Calculated properties

According to DFT-r2SCAN, the La-Pd-Cu compound La4Pd3Cu [Pmm2, no. 25] has a mean atomic volume of 25.6 Å^3/atom.

At the DFT-r2SCAN level, Li2AgNpO6 [C2/m] shows a mean atomic volume of 12.4 Å^3/atom.

At the r2SCAN+rVV10 level, Hg3ZrSe2Br6 [P-3m1, no. 164] shows a mean atomic volume of 31.7 Å^3/atom. In the lab, Hg3ZrSe2Br6 (P21/c) shows a volume of 29.88 Å³/atom (diffraction).

According to r2SCAN+U, Sr2CrWO6 (strontium chromium tungsten oxide) [I4/mmm, no. 139] has a mean atomic volume of 12.2 Å^3/atom.

At the DFT-r2SCAN level, Co3CuBeSi3 (cobalt copper beryllium silicide) [R3, no. 146] shows a mean atomic volume of 10.5 Å^3/atom.

At the vdW-DF2 level, titanium monoxide (TiO) [P-6m2, no. 187] shows a mean atomic volume of 10.4 Å^3/atom. Experiment gives TiO (Fm-3m) a volume of 9.89 Å³/atom (diffraction).

At the DFT-HSE06 level, Cs2Al2P2S [C2/m, no. 12] (biaxial ε∥ = -2%, (001) plane) shows a mean atomic volume of 27.3 Å^3/atom.

According to PET-OMat-S (machine-learned potential), Gd2MoO6 (gadolinium molybdenum oxide) [I-42m, no. 121] (under 4 GPa) has a mean atomic volume of 14.6 Å^3/atom.

According to DFT-r2SCAN, the Y-Mg-Cu compound Y5Mg4Cu [P4/mmm, no. 123] has a mean atomic volume of 26.2 Å^3/atom.

At the DFT-r2SCAN level, Li2CuZnF8 (lithium copper zinc fluoride) [Cmmm, no. 65] shows a mean atomic volume of 10.3 Å^3/atom.

According to DFT-r2SCAN, Ag2CuMgCl6 (silver copper magnesium chloride) [P1, no. 1] has a mean atomic volume of 21.5 Å^3/atom.

According to DFT-PBEsol, Ti3Ru2PtFe3Al3 [Imm2, no. 44] has a mean atomic volume of 13.0 Å^3/atom.